Calculated properties

1. monoclinic ZnIn2ZrS4 (zinc indium zirconium sulfide) [P2/m]: r²SCAN+rVV10 theoretical energy gap 0.15 eV
2. tetragonal RbAgBr2 (rubidium silver bromide) [P4/mmm]: HSE06@PBE theoretical energy gap 2.36 eV
3. monoclinic ordered Sn0.5Ge0.5S [Cm]: GW (G0W0 from PBE) theoretical energy gap 0.29 eV
4. orthorhombic LiSCN [Pnma]: r²SCAN theoretical energy gap 3.95 eV
5. orthorhombic La4O4Se3 [Amm2]: an optimally tuned hybrid with spin-orbit coupling theoretical energy gap 2.74 eV [lab value: optical gap 1.9 eV (roughly, at an unstated temperature, by diffuse reflectance)]
6. orthorhombic ThIr2B2 (thorium iridium boride) [Fddd]: GGA-PBEsol theoretical energy gap 0.00 eV
7. Ag2SrSiS4 [I222]: r²SCAN+rVV10 theoretical energy gap 1.10 eV [lab value: Ag2SrSiS4 (tetragonal, I-42m): band gap 2.08 eV]
8. face-centered tetragonal In, -1.2% uniaxial strain parallel to [100]: GGA-PBEsol theoretical energy gap 0.00 eV [lab value: unstrained In (I4/mmm): band gap 0 eV (a metal, no gap)]
9. delta-LiAlO2: HSE theoretical energy gap 8.10 eV
10. zinc-blende ZnSe [F-43m], +2% uniaxial strain along [001]: HSE06@PBE theoretical energy gap 2.31 eV [lab value: unstrained ZnSe (cubic, F-43m): band gap 2.67 eV (300 K)]
11. cubic Sc3TiN4 (scandium titanium nitride) [Pm-3m]: GGA-PBEsol theoretical energy gap 0.00 eV
12. CsCl-type RhAl, -0.5% uniaxial strain parallel to [111]: LDA theoretical energy gap 0.00 eV